{"formula": "YMgAu4Al2", "sg": "R-3m", "xc": "r2SCAN", "volume [Å³/atom]": 18.5}
{"formula": "Dy4NiIn", "sg": "F-43m", "xc": "PBEsol+DMFT at 600 K with a fixed double counting, paramagnetic", "remark": "4f levels left out; 4f moments left out", "paramagnet's gap by DMFT [eV]": 0.0, "mass enhancement by DMFT": 1.03, "electronic heat capacity coefficient γ by DMFT, per formula unit [mJ/(mol K²)]": 14.2, "largest instantaneous local moment along one axis by DMFT [μB]": 1.02, "paramagnet's largest lasting local moment along one axis by DMFT [μB]": 0.02}
{"formula": "TaWN2", "sg": "Cmc21", "xc": "PET-OMat-S (machine-learned potential)", "volume [Å³/atom]": 10.7}
{"formula": "VS4(11-1) with a Mo2N(101) overlayer", "xc": "r2SCAN+rVV10", "shortest distance across [Å]": 2.35}
{"formula": "Sr2NiWO6", "sg": "C2/m", "xc": "r2SCAN+U", "distance to the next valence band of its spin [eV]": 0.01}
{"formula": "Ca2Co12P7", "sg": "P-6", "xc": "r2SCAN", "bulk modulus [GPa]": 183}
{"formula": "Ba2ZnInN", "sg": "P21/m", "xc": "r2SCAN+rVV10", "shear modulus [GPa]": 11.6, "Young's modulus [GPa]": 31.3, "Poisson ratio": 0.35, "density [g/cm³]": 5.37, "hydrostatic bulk modulus [GPa]": 34.4, "universal anisotropy index": 2.3}
{"formula": "β-BeO", "case": "under uniaxial strain of +4.5% in the [100] direction", "xc": "r2SCAN+D3(BJ)", "lowest optical phonon at the zone centre (negative if imaginary) [cm⁻¹]": 202.3, "mean electronic relative permittivity": 2.895, "long-wavelength refractive index (mean over directions)": 1.701, "experiment": "unstrained BeO (hexagonal, P63mc): refractive index = 1.719 (293 K); unstrained BeO (wurtzite, P63mc): electronic permittivity = 3"}
{"formula": "CuAl2-type FeSn2", "case": "iron–tin anti-site defect pair, charge: 0", "xc": "r2SCAN", "energy to exchange two nearby atoms [eV]": 2.95}
{"formula": "Cu2Al3", "sg": "P-3m1", "case": "Cd(Al) center (11-fold site), 1 out of 18", "xc": "r2SCAN", "lattice constant a [Å]": 4.121, "lattice constant c [Å]": 5.003, "mean distance from the doped site to its 11 nearest neighbours [Å]": 2.782, "change in volume per atom [%]": 1.315}
{"formula": "Ag2CdSiSe4", "sg": "I-42m", "xc": "PBEsol", "mean electron effective mass [m_e]": 0.06}
{"formula": "TaTi3C2Si2", "sg": "Pmm2", "case": "pressurized to 6 GPa", "xc": "PBEsol", "calculated band gap [eV]": 0.00}
{"formula": "BaAg2SiSe4", "sg": "I-42m", "xc": "HSE06", "calculated band gap [eV]": 1.22, "experiment": "band gap = 1.83 eV (tetragonal)"}
{"formula": "La3CuGeS7", "sg": "P63", "xc": "r2SCAN", "volume [Å³/atom]": 22.9, "experiment": "volume = 22.41 Å³/atom (296 K, diffraction)"}
{"formula": "ThGa2", "sg": "I41/amd", "case": "(110) surface", "xc": "r2SCAN", "work function [eV]": 3.81}
{"formula": "In3Sn2", "sg": "R-3m", "xc": "r2SCAN", "interband ε2 (3 eV)": 6.0, "interband ε2 (5 eV)": 1.1}